{"formula": "Hf₂VCN₂", "sg": "P3m1, trigonal", "case": "(11-20) surface, 4.7 Å film", "xc": "PBEsol+DMFT", "electronic specific heat coefficient [mJ/(mol K²)]": 7.518}
{"formula": "Ta₂Mn₃Al", "sg": "Cmmm, orthorhombic", "case": "+2.4% biaxial strain in the (001) plane", "xc": "PBEsol+DMFT", "electronic specific heat coefficient [mJ/(mol K²)]": 33.012}
{"formula": "TiCo3Al2", "sg": "Cmmm", "case": "(010) surface, 6.1 Å film", "xc": "PBEsol+DMFT", "electronic specific heat coefficient [mJ/(mol K²)]": 15.024}
{"formula": "WTiS₃Te", "sg": "P3m1, trigonal", "xc": "PBEsol+DMFT", "electronic specific heat coefficient [mJ/(mol K²)]": 7.284}
{"formula": "LaRuAl", "sg": "C2/m, monoclinic", "xc": "PBEsol+DMFT", "electronic specific heat coefficient [mJ/(mol K²)]": 4.494}
{"formula": "Zr₂PdAl₃", "sg": "R-3m, rhombohedral", "case": "-1.5% uniaxial strain along [1-100]", "xc": "PBEsol+DMFT", "electronic specific heat coefficient [mJ/(mol K²)]": 15.750}
{"formula": "C₁₄H₁₆Cu₂N₈S₄", "sg": "P-1, triclinic", "case": "at 1.5 GPa", "xc": "PBEsol+DMFT", "remark": "doubtful: the differences between the cells may be largely numerical noise or rounding", "electronic specific heat coefficient [mJ/(mol K²)]": 25.87}
{"formula": "Nb₃Fe₈Zn", "sg": "P3m1, trigonal", "xc": "PBEsol+DMFT", "remark": "not the ground state", "electronic specific heat coefficient [mJ/(mol K²)]": 81.95}
{"formula": "Hf₂MoSiC₄", "sg": "P3m1, trigonal", "case": "P3m1 order with 40% unlike pairs", "xc": "PBEsol+DMFT", "electronic specific heat coefficient [mJ/(mol K²)]": 5.152}
{"formula": "Ni3In", "sg": "P63/mmc", "case": "-2.4% uniaxial strain along [0001], other dimensions held", "xc": "PBEsol+DMFT", "electronic specific heat coefficient [mJ/(mol K²)]": 27.120, "observed": "Ni3In (P63/mmc): Sommerfeld coefficient 51.6 mJ/(mol K²) (with the phonons' share taken from Ni₃Sn, at a low temperature, from the heat capacity, on a sintered polycrystal)"}
{"formula": "Nb3S2Te4", "sg": "P3m1", "xc": "PBEsol+DMFT", "electronic specific heat coefficient [mJ/(mol K²)]": 33.309}
{"formula": "Co₃Ag₂PdSb₆", "sg": "R-3, rhombohedral", "xc": "PBEsol+DMFT", "electronic specific heat coefficient [mJ/(mol K²)]": 28.36}
{"formula": "1T-TiSe₂", "sg": "P-3m1, trigonal", "xc": "PBEsol+DMFT", "electronic specific heat coefficient [mJ/(mol K²)]": 1.659}
{"formula": "CoPdNi₃", "sg": "R3m, rhombohedral", "case": "(11-20) surface, 5.1 Å film", "xc": "PBEsol+DMFT", "electronic specific heat coefficient [mJ/(mol K²)]": 145.20}
{"formula": "MnAl₂Ge", "sg": "Cmcm, orthorhombic", "case": "(0 0 1) surface, 11.8 Å film", "xc": "PBEsol+DMFT", "electronic specific heat coefficient [mJ/(mol K²)]": 10.552}
{"formula": "Ir₂NiO₆", "sg": "P4₂/mnm, tetragonal", "case": "(1 0 0) surface, 4.4 Å film", "xc": "PBEsol+DMFT", "electronic specific heat coefficient [mJ/(mol K²)]": 59.130}
{"formula": "TiNb₂AlC₂", "sg": "P6₃/mmc, hexagonal", "xc": "PBEsol+DMFT", "electronic specific heat coefficient [mJ/(mol K²)]": 4.080}
{"formula": "Ir2Co5", "sg": "C2/m", "case": "(001) surface, 11.2 Å film", "xc": "PBEsol+DMFT", "electronic specific heat coefficient [mJ/(mol K²)]": 74.41}
{"formula": "Ti₂TaAl₅", "sg": "Pmmm, orthorhombic", "xc": "PBEsol+DMFT", "electronic specific heat coefficient [mJ/(mol K²)]": 8.560}
{"formula": "RhNi₂Ag₃", "sg": "P4/mmm, tetragonal", "xc": "PBEsol+DMFT", "electronic specific heat coefficient [mJ/(mol K²)]": 36.186}
{"formula": "V6CN2", "sg": "P312", "case": "on the lattice of Ta6CN2", "xc": "PBEsol+DMFT", "electronic specific heat coefficient [mJ/(mol K²)]": 21.672}
{"formula": "SnFe3Ge2", "sg": "P6/mmm", "case": "-0.5% uniaxial strain along [11-20]", "xc": "PBEsol+DMFT", "electronic specific heat coefficient [mJ/(mol K²)]": 138.42}
{"formula": "CoRhPtNi", "sg": "Pmmm, orthorhombic", "xc": "PBEsol+DMFT", "electronic specific heat coefficient [mJ/(mol K²)]": 53.72}
{"formula": "HfRhPtGa", "sg": "I-4m2, tetragonal", "xc": "PBEsol+DMFT", "electronic specific heat coefficient [mJ/(mol K²)]": 1.124}